DFT (r2SCAN) gives Nb1 O4 Pd1 (P2_1/c) (spin-restricted) an atomic volume of 11.7 Å³ per atom.

DFT (r2SCAN) gives Bi2S3 (R-3c) (+0.8% uniaxial strain along [0001]) an atomic volume of 27.9 Å³ per atom. In the lab, unstrained Bi2S3 (Pnma) shows a volume of 24.91 Å³/atom (diffraction).

r2SCAN+U gives TlNiAlF6 (P312) an atomic volume of 15.4 Å³ per atom.

DFT-PBEsol predicts that tantalum arsenide (I4_1md) (under an applied pressure of 4 GPa) has an atomic volume of 16.7 Å³ per atom.

hybrid DFT (HSE06) predicts that TiRh4Zn2Ge (P4/mmm) has an atomic volume of 13.5 Å³ per atom.

DFT (r2SCAN) predicts that BaPdPtGa (R3m) has an atomic volume of 23.6 Å³ per atom.

DFT-PBEsol gives Ni1 W1 (Pm-3m) an atomic volume of 13.0 Å³ per atom.

PET-MAD-S 1.6 (machine-learned potential) gives YSc2InN4 (P4/mmm) an atomic volume of 12.6 Å³ per atom.

DFT (r2SCAN) predicts that Mg14AgGa (Amm2) has an atomic volume of 21.5 Å³ per atom.

HISS predicts that Al1 As3 Ga4 N2 (C2) (under an applied pressure of 12 GPa) has an atomic volume of 15.5 Å³ per atom.

DFT (r2SCAN) predicts that Be1 K1 Sb1 (P-6m2) has an atomic volume of 27.9 Å³ per atom.

DFT (r2SCAN) predicts that Ge1 Si1 (P6_3mc) has an atomic volume of 21.3 Å³ per atom.